DFT results

formula & symmetry & system & method & remark & result & measured \\
\hline
BaTeO3 & P2_1/m & - & r2SCAN, of the electrons alone, at long wavelengths & - & refraction index 1.910; birefringence magnitude 0.155 & - \\
KICl4 & I4/mcm & - & r2SCAN+rVV10 & - & density 2.78 g/cm³; E_compound − E_competing phases -55 meV atom⁻¹; E_coh 2.32 eV per atom & - \\
ZnHgSSe & R3m & - & PET-OMAD-S (machine-learned potential) & - & enthalpy of formation -0.42 eV per atom & - \\
V2Hf (100) surface & I4_1/amd & - & r²SCAN & - & specific surface energy 2.17 J m-2 & - \\
Zn2SrP2 & Pnma & - & r²SCAN & - & mean atomic volume 20.0 A^3/atom & - \\
WOCl4 & I4 & - & the Bethe-Salpeter equation (on r2SCAN's bands) & - & Eb^BSE (lowest singlet exciton) 1.319 eV; E(first bright exciton) − E(S1) 195 meV; first bright exciton's total oscillator strength 1.99 per nm³; first bright exciton's oscillator strength in its most strongly absorbed polarisation 3.0 per nm³; ΔEST 844.1 meV & - \\
Sn2Zn2La & I4/mmm & - & r²SCAN & - & density 7.15 g/cm³; DOS(EF) 0.24 per eV per atom & - \\
rhombohedral double perovskite TaBiBa2O6 & - & - & PBEsol & - & enthalpy of formation -2.66 eV per atom & - \\
awaruite (FeNi3) & - & - & SCAN & - & magnetic moment per atom 1.32 μ_B/atom & saturation moment per atom = 1.2 μB (Cu3Au type, ordered, approximate) \\
Ti5C2N3 & R-3m & - & r²SCAN & - & mean atomic volume 9.7 A^3/atom & - \\
TiZr2N3 & P-3m1 & - & BLYP & - & near-Fermi-level density of states (DOS, window half-width ≈ 0.4 eV) 0.357 states/eV per atom & - \\
Na2Te & Fm-3m & -1.6% uniaxial strain along [110] & WC & - & calculated Eg 2.00 eV & - \\
K2S2O7 & C2/m & - & HSE06 & - & calculated Eg 7.02 eV & - \\
NbZrC2 & P4/mmm & - & PBEsol & - & mean atomic volume 11.8 A^3/atom & - \\
CuBe2BS4 & I-42m & temperature: 300 & Boltzmann equation in PET-MAD, on a structure that the potential relaxed and DFT didn't & - & direction-averaged lattice thermal conductivity at 300 K from the phonon BTE with a machine-learning interatomic potential 16.34 W m⁻¹ K⁻¹; lattice thermal conductivity along the most conductive direction at 300 K from the Boltzmann transport equation with a machine-learned potential 17.26 W m⁻¹ K⁻¹; κL along the lowest-κ direction at 300 K (MLIP, BTE) 14.5 W m⁻¹ K⁻¹; κL anisotropy (max/min) at 300 K from the phonon BTE with an ML potential 1.19; isotopically pure mean κL at 300 K (MLIP, BTE) 16.66 W m⁻¹ K⁻¹; mean ratio of phonon linewidth to phonon frequency at 300 K from the Boltzmann equation with MLIP force constants 0.9 % & - \\
ilmenite-type AgSbO3 & - & temperature: 300 & PET-MAD, anharmonic (SCPH), at 300 K, on a structure that the potential relaxed and DFT didn't & - & V(300 K) from SCPH with an ML potential 14.05 A^3/atom & AgSbO3 (Fd-3m): volume = 13.44 Å³/atom (298 K, diffraction) \\
PdPtGe2 & Pmc2_1 & - & PET-OMat-S (machine-learned potential) & without LO-TO splitting & highest-frequency Γ mode without LO–TO splitting 234 1/cm & - \\
S2O3Br3 & P1 & - & r2SCAN+D4 & - & mean atomic volume 26.6 A^3/atom & - \\
ordered Ga0.5Al0.5N & R3m & -0.8% biaxial strain in the (0001) plane & PBE0@PBE & - & calculated Eg 4.74 eV & - \\
Bi2AgNa3O6 & C2 & - & DD-r2SCANH with spin-orbit coupling & - & calculated Eg 2.78 eV & - \\
Zr3P & Cmcm & - & r²SCAN & - & density 6.32 g/cm³; E_coh 6.03 eV per atom; DOS(EF) 0.746 per eV per atom & - \\
IrCu & P4/mmm & - & PBEsol & - & near-Fermi-level density of states (DOS, window half-width ≈ 0.4 eV) 1.327 states/eV per atom; mixing energy relative to Ir and Cu in the Fm-3m structure 274.2 meV atom⁻¹ & - \\
Mg2CaP2 & P-3m1 & no spin & r²SCAN & - & density 2.32 g/cm³; E_coh 3.60 eV per atom & - \\
Ca2Fe2O5 & Ima2 & - & r²SCAN & - & magnetic moment per atom 0.00 μ_B/atom & - \\
PbI4 & I4/mmm & - & rev-vdW-DF2 & - & mean atomic volume 41.3 A^3/atom & - \\
GaSb with 10% AlSb, doped with 10^18.5 cm⁻³ Cd, grown at 525 °C with anion share 0.2 & - & - & VASP (PBEsol) & - & common logarithm of the number of holes per cubic centimeter 19.13; compensating charge density (log10 of the value in cm⁻³) 13.64; chemical-potential supersaturation -0.354 eV & - \\
B1 NaBr & - & at 4 GPa & PBE & - & average electron effective mass 0.30 m_0 & - \\
Pt3Rb2Te4 & Fmmm & - & r²SCAN & - & density 7.17 g/cm³; E_compound − E_competing phases 23 meV atom⁻¹; E_coh 3.78 eV per atom & - \\
PbB2O3F2 & P31m & - & r2SCAN+rVV10 & - & magnetic moment per atom 0.00 μ_B/atom & - \\
WSiC2 & R3m & - & PBEsol & - & second-order elastic constant C13 125.7 GPa; second-order elastic constant C33 461.9 GPa; second-order elastic constant C44 80.24 GPa; direction-averaged Drude plasma frequency 3.598 eV; intraband plasma frequency ωp (E ∥ ab) 3.892 eV; ħω_p,c 2.923 eV & - \\
Nb5Gd2Ca3N10 & R-3m & - & PBEsol, Reuss's bound at 300 K & - & Reuss-averaged bulk modulus at 300 K (PBEsol) 208.2 GPa & - \\
KAs4O6Br & P6/mmm & - & LDA & - & mean atomic volume 16.9 A^3/atom & volume = 17.91 Å³/atom (diffraction) \\